Simulation summary

* Sn<sub>2</sub>GeSi<sub>2</sub> in P-1, arsenic-on-germanium substitution, substitution level 1/6: DFT (r2SCAN) substitution energy 0.38 eV
* AgAl<sub>2</sub>O(BO<sub>3</sub>)<sub>2</sub> in C2: DFT (r2SCAN) electron mass (at 6° from c) 4.9 m_e, electron mass (along b) 6.0 m_e, electron mass (at 6° from the normal to the bc plane) 21 m_e
* La2Pd4Ga3Si in C222, Cd substituting for Ga (4-fold site), 1 in 9: DFT (PBEsol) density of states within about 0.4 eV of the Fermi level 0.579 states/eV per atom
* PdAl in Pmmn: DFT (PBEsol) (remark: without LO-TO splitting) highest zone-center phonon frequency 311 cm⁻¹
* Zr4C3As in P63/mmc: DFT (r2SCAN) electrons per atom (filled shells, Zr 4d) 2.8, electrons per atom (filled shells, C 2p) 3.3, band centre from the Fermi level (filled shells, C 2p) -2.98 eV, electrons per atom (filled shells, As 4s) 1.5, band centre from the Fermi level (filled shells, As 4s) -11.09 eV, electrons per atom (filled shells, As 4p) 3.7
* La<sub>4</sub>GaAsSe<sub>2</sub> in P2/m: r2SCAN+rVV10 bulk modulus 65 GPa
* AgIr(SO<sub>4</sub>)<sub>2</sub> in C2/m, iridium antisite on the silver site: r2SCAN with HSE06 band edges (remark: further charges may be stable) zero phonon line (electron capture at charge +1) 1.93 eV, relaxation energy (electron capture at charge +1) 0.69 eV, mean phonon energy (electron capture at charge +1) 46 meV, classical barrier to nonradiative capture (electron capture at charge +1) 0.56 eV, emission peak if radiative (electron capture at charge +1) 1.24 eV, emission width at 300 K (electron capture at charge +1) 0.50 eV
* Fe<sub>2</sub>PdAl<sub>3</sub> in P-3m1: hybrid DFT (HSE06) elastic Debye temperature 624.0 K
* T2-MgAl<sub>2</sub>C<sub>2</sub>, scandium-on-magnesium substitution: r2SCAN with HSE06 band edges (remark: further charges may be stable) transition level above valence band (+1/0) 1.84 eV, transition level below conduction band (+1/0) 0.66 eV
* Nb<sub>3</sub>NiAl<sub>3</sub>Ge<sub>2</sub> in P-62m: DFT (r2SCAN) wavelength (dip in reflectance) 610 nm, reflectance (dip in reflectance) 48 %
* CaCo<sub>4</sub>B<sub>4</sub> in P4<sub>2</sub>/n: DFT (r2SCAN) field gradient Vzz (Ca) 5.17 ×10²¹ V/m², field gradient's asymmetry (Ca) 0.04, quadrupole coupling size (Ca) 5.10 MHz, highest NQR line (Ca) 1.09 MHz, field gradient Vzz (Co) 1.71 ×10²¹ V/m², field gradient's asymmetry (Co) 0.59
* Ru2TaVO8 in Imm2: MACE-MPA-0 (machine-learned potential) volume 11.1 Å³ per atom
* Mg2InMoO6 in P1: r2SCAN+U and HSE06 strongest infrared line 474 cm-1, strongest infrared line's intensity 1284 km/mol, total infrared intensity 9680 km/mol, highest polar longitudinal frequency 818 cm-1
* Ag3Au6Ge in P21/m: DFT (r2SCAN) nearest neighbours (Au–Ge) 2.76 Å, nearest neighbours (Au–Au) 2.84 Å, nearest neighbours (Ag–Au) 2.87 Å, nearest neighbours (Ag–Ag) 2.89 Å
* CaFe2O4-type SrY<sub>2</sub>O<sub>4</sub>: DFT (r2SCAN) lattice thermal conductivity along a at 300 K by the Boltzmann equation in r2SCAN 3.10 W/(m K), lattice thermal conductivity along b at 300 K by the Boltzmann equation in r2SCAN 7.11 W/(m K), lattice thermal conductivity along c at 300 K by the Boltzmann equation in r2SCAN 2.92 W/(m K), free path beyond which half of the heat is carried at 300 K by the Boltzmann equation in r2SCAN 20.2 nm, mean lattice thermal conductivity with one isotope of each element at 300 K by the Boltzmann equation in r2SCAN 4.39 W/(m K), share of the heat-carrying phonons' scattering that is by four-phonon collisions at 300 K by the Boltzmann equation in r2SCAN 11.5 % [expt.: thermal conductivity 7.6 W/(m K) (polycrystal, 99% dense, 300 K, laser flash with DSC heat capacity)]
* TiP<sub>4</sub>O<sub>12</sub> in C2/c: hybrid DFT (HSE06) theoretical band gap 3.66 eV
* YSc2O4 in Cmcm, N substituting for O (next to 2 Sc and 2 Y), 1 in 24: DFT (r2SCAN) density of states within about 0.4 eV of the Fermi level 0.162 states/eV per atom
* MgNbAu<sub>2</sub> in P4/mmm: DFT (r2SCAN) shear modulus 47.5 GPa, Young's modulus 127 GPa, Poisson ratio 0.34, density 12.2 g/cm³, hydrostatic bulk modulus 131 GPa, universal anisotropy index 1.7
* Ba<sub>2</sub>Si in Pnma, 600 K: DFT (r2SCAN) cubic forces at classical thermal displacements percent of harmonic 29, four phonon percent of heat carrying phonons scattering 18, tunnelling percent of conductivity 24
* ScPd<sub>9</sub>Ag<sub>2</sub> in P4/mmm, neutral scandium antisite on the palladium site (site 3 of 4), 24 atoms per supercell: OFR2 density of states within about 0.4 eV of the Fermi level 0.702 states/eV per atom
* Fe<sub>2</sub>CoMn<sub>3</sub> in P2/m, under biaxial strain of -0.5% in the (010) plane: DFT (r2SCAN) (remark: doubtful) net magnetic moment 0.00 μB per atom
* Sr<sub>5</sub>AuAs<sub>2</sub>O in Cmc2<sub>1</sub>: r2SCAN+rVV10 plasma frequency 1.40 eV, rms Fermi velocity 2.58 ×10⁵ m/s, resistivity times mean free path 70.9 ×10⁻¹⁶ Ω m², lowest plasma frequency 0.62 eV, highest plasma frequency 2.08 eV, resistivity times mean free path along best axis 35.8 ×10⁻¹⁶ Ω m²
* LiCu<sub>2</sub>VS<sub>4</sub> in P222: DFT (r2SCAN) density 3.14 g/cm³, energy above competing phases 40 meV/atom, cohesive energy 4.10 eV/atom
* CdBeS<sub>2</sub> in Pmc2<sub>1</sub>: DFT (r2SCAN) mean electron effective mass 0.28 electron masses